Calculated properties

hexagonal Ge2 K1 O9 V3 (space group P6₃/mmc, hexagonal) / r2SCAN+U / formation energy from the elements: -2.28 eV atom⁻¹
orthorhombic Ba2 Bi3 Pd3 (space group Immm, orthorhombic) / r2SCAN / formation energy from the elements: -0.73 eV atom⁻¹
Tl3Pb2PaS6 (space group C2/m) / r2SCAN+rVV10 / formation energy from the elements: -0.98 eV atom⁻¹
monoclinic Ga2 Ge1 Pt3 (space group P2₁/m, monoclinic) / r2SCAN / formation energy from the elements: -0.57 eV atom⁻¹
Ca4Pd3Zn (space group Pmm2) / AM05 / formation energy from the elements: -0.53 eV atom⁻¹
monoclinic Ag₃AsO₄ (silver(I) arsenate) (space group C2/c, monoclinic) / r2SCAN / formation energy from the elements: -0.76 eV atom⁻¹; vs observed: Ag3AsO4 (P-43n): formation enthalpy = -634 kJ/mol, or -0.821 eV per atom (at 298 K)
Sc2Rh3In (space group P-3m1) / r2SCAN / formation energy from the elements: -0.97 eV atom⁻¹
monoclinic ordered Sn₀.₇₅Ge₀.₂₅Te (space group Cm, monoclinic) / r2SCAN+rVV10 / formation energy from the elements: -0.21 eV atom⁻¹
tetragonal Bi1 F1 Pb1 Se2 (space group P4/nmm, tetragonal) / AM05 (remark: doubtful: it includes the strain energy of another functional's geometry) / formation energy from the elements: -1.00 eV atom⁻¹
P2O5 (space group Fdd2) / r2SCAN / formation energy from the elements: -2.11 eV atom⁻¹; vs observed: formation enthalpy = -3096 kJ/mol for P4O10 (orthorhombic, 298 K)
tetragonal Ca2 P3 Pt4 (space group I-4m2, tetragonal) / r2SCAN / formation energy from the elements: -1.07 eV atom⁻¹
Zn5In2S8 (space group I-4m2) / r2SCAN / formation energy from the elements: -0.88 eV atom⁻¹
orthorhombic Au1 Se1 Sr1 Te2 Y1 (space group Cmcm, orthorhombic) / r2SCAN+D3(BJ)-ATM / formation energy from the elements: -1.50 eV atom⁻¹
monoclinic Au1 In3 Mg6 (space group P2₁/m, monoclinic) / r2SCAN / formation energy from the elements: -0.22 eV atom⁻¹